Calculated properties

According to r2SCAN, K2Sn(SO4)2 (space group R-3m) has a V/N of 13.8 Å3/atom.
According to r2SCAN, Mg3Zn3S2Te3Se (space group Cm) has a V/N of 26.4 Å3/atom.
At the HSE06 level, ordered Mg0.5Hg0.5Te (space group Pmn21) shows a V/N of 34.5 Å3/atom.
According to vdW-DF2, ordered In0.4Ga0.6N (space group Cm) has a V/N of 14.2 Å3/atom.
At the r2SCAN level, HfTa4Mo5 (space group P4/mmm) shows a V/N of 16.9 Å3/atom.
In the lab, AgAlS2 (P3m1) shows a volume of 18.14 Å³/atom (diffraction). According to PBEsol, AgAlS2 (space group Fdd2) has a V/N of 20.7 Å3/atom.
In experiments on unstrained ScN (Fm-3m), the volume is 10.94 Å³/atom (diffraction). At the optB88-vdW level, rock-salt ScN (space group Fm-3m) (+1.5% biaxial strain in the (110) plane) shows a V/N of 11.7 Å3/atom.
According to PET-OMat-S (machine-learned potential), Ru2Cu7Al3 (space group I-4m2) (+3% biaxial strain in the (001) plane) has a V/N of 12.8 Å3/atom.
According to r2SCAN, VW6Mo (space group Cmmm) has a V/N of 15.6 Å3/atom.
According to r2SCAN, BaReO4Cl (space group Pmn21) has a V/N of 18.6 Å3/atom.
According to PBEsol, ScSbO4 (space group Cmmm) has a V/N of 11.9 Å3/atom.
According to r2SCAN+rVV10, MgHg2Se2S (space group Cmc21) has a V/N of 26.7 Å3/atom.
At the r2SCAN+rVV10 level, Zr2Fe3Co (space group R-3m) shows a V/N of 14.6 Å3/atom.
Measurements on unstrained InP (F-43m) find a volume of 25.03 Å³/atom (diffraction). According to HSE06, rock-salt InP (space group Fm-3m) (-2.25% uniaxial strain along [111]) has a V/N of 20.4 Å3/atom.
At the r2SCAN level, CuAu14Si (space group Amm2) shows a V/N of 17.2 Å3/atom.
Experiment gives Fe3Pt (Pm-3m) a volume of 14.49 Å³/atom (diffraction). According to r2SCAN, L12 Fe3Pt has a V/N of 13.1 Å3/atom.
At the r2SCAN+rVV10 level, ordered Rb0.5K0.5Te (space group P-62m) shows a V/N of 44.4 Å3/atom.
In experiments on Zn2GeO4 (R-3), the volume is 13.41 Å³/atom (diffraction). At the r2SCAN level, Zn2GeO4 (space group Pnma) shows a V/N of 13.2 Å3/atom.
At the MACE-MPA-0 (machine-learned potential) level, Fe14MnCo (space group I4/mmm) shows a V/N of 11.8 Å3/atom.
According to LDA, Nb3WO8 (space group Pm-3m) has a V/N of 9.8 Å3/atom.
Experiment gives P2Te2O9 (Cc) a volume of 13.21 Å³/atom (298 K, diffraction). According to r2SCAN+rVV10, P2Te2O9 (space group Cc) has a V/N of 12.9 Å3/atom.
At the r2SCAN level, Tl2SnSe4 (space group Ama2) shows a V/N of 33.1 Å3/atom.
At the PBEsol level, Fe3Pd2Ni (space group Imma) shows a V/N of 12.4 Å3/atom.
At the r2SCAN level, ScTaO4 (space group C2/c) (-3.6% biaxial strain in the (001) plane) shows a V/N of 10.6 Å3/atom.